compound & symmetry & system & theory & remark & calculated band gap [eV] & observed \\
\hline
BiInS$_{2}$ & C2/m, No. 12 & - & DFT-HSE06 & - & 0.00 & - \\
plutonium antimonide(001) slab & Fm-3m, No. 225 & 6.2 Å film & HSEsol & - & 0.00 & - \\
BaO$_{5}$Pm$_{2}$Pt & P4/mbm, No. 127 & - & DFT-HSE06 & 4f levels left out & 3.83 & - \\
HfPd$_{2}$Zr & Pmmm, No. 47 & - & HISS & - & 0.00 & - \\
YScO3 & Ibca & - & DFT-HSE06 & - & 5.62 & YScO3 (phase not stated): band gap 5.8 eV (film, co-sputtered on Ge) \\
F$_{6}$In$_{2}$MnZn & Fm-3m, No. 225 & -2% uniaxial strain along [110] & HSEsol & - & 3.57 & - \\
Ag$_{2}$CrGdO$_{4}$ & P-3m1, No. 164 & - & DFT-HSE06 & - & 3.06 & - \\
C$_{2}$H$_{12}$Cl$_{2}$N$_{8}$O$_{10}$Sr & P-1, No. 2 & - & DFT-HSE06 & - & 6.42 & - \\
Li$_{2}$O$_{7}$P$_{2}$V & P-1, No. 2 & - & DFT-HSE06 & - & 4.29 & - \\
I$_{2}$La$_{2}$MgN$_{2}$ & I4/mmm, No. 139 & - & DFT-HSE06 & - & 1.33 & - \\
1T-hafnium(IV) selenide & - & - & TPSSh & - & 1.04 & band gap 1.1 eV \\
(Ga$_{0.9375}$Sc$_{0.0625}$)$_{2}$O$_{3}$ & C2/m, No. 12 & statistically disordered mixed crystal & DFT-HSE06 & - & 4.28 & - \\
Br$_{2}$FrK & R-3m, No. 166 & - & DFT-HSE06 & - & 5.16 & - \\
Cs$_{2}$Se$_{4}$Te & C2/m, No. 12 & - & DFT-HSE06 & - & 1.66 & - \\
dipotassium hexachlorotungstate & C2/m, No. 12 & - & DFT-HSE06 & - & 1.30 & - \\
Al$_{4}$GePt & P4/mmm, No. 123 & - & DFT-HSE06 & - & 0.00 & - \\
tribasic barium phosphate & P2$_{1}$/c, No. 14 & - & DFT-HSE06 & - & 5.82 & - \\
Zn2GeSiN4 & P21 & - & DD-RSH-CAM with spin-orbit coupling & - & 4.76 & - \\
CaSO4 & I41/a & on the lattice of CaSeO4 & GW (G0W0@PBE) & - & 8.35 & - \\
B3 magnesium telluride & - & -1% uniaxial strain along [001] & evGW@r2SCAN & - & 4.40 & unstrained MgTe (F-43m): band gap 3.6 eV \\
OSn$_{3}$Ti$_{5}$ & P6$_{3}$/mcm, No. 193 & - & DFT-r2SCAN & - & 0.00 & - \\
In$_{2}$N$_{6}$Sc$_{3}$Y & P3m1, No. 156 & - & DFT-r2SCAN & - & 0.92 & - \\
Nb4ZrB6 & Cmmm & - & DFT-PBEsol & - & 0.00 & - \\
O$_{4}$Pd$_{2}$Rh & C2/m, No. 12 & - & DFT-HSE06 & - & 0.00 & - \\
SrCuGe3 & I4mm & - & rSCAN & - & 0.00 & - \\
BrCl$_{2}$Np & Cc, No. 9 & - & DFT-HSE06 & - & 3.13 & - \\
C$_{4}$H$_{12}$N$_{2}$O$_{8}$P$_{2}$Zn$_{2}$ & P-1, No. 2 & - & DFT-HSE06 & - & 6.17 & - \\
B$_{2}$Br$_{8}$CsLi & R-3, No. 148 & - & DFT-HSE06 & - & 6.01 & - \\
Cs4Au2SbP & Amm2 & - & DFT-r2SCAN & - & 1.18 & - \\
Ir$_{2}$K$_{3}$NaO$_{9}$ & P6$_{3}$/mmc, No. 194 & - & DFT-HSE06 & - & 0.72 & - \\
BeS$_{2}$Zn & Pmc2$_{1}$, No. 26 & - & DFT-HSE06 & - & 4.40 & - \\
PtSe$_{8}$Sn$_{2}$V & P3m1, No. 156 & -0.8% uniaxial strain along [0001] & HSEsol & - & 0.00 & - \\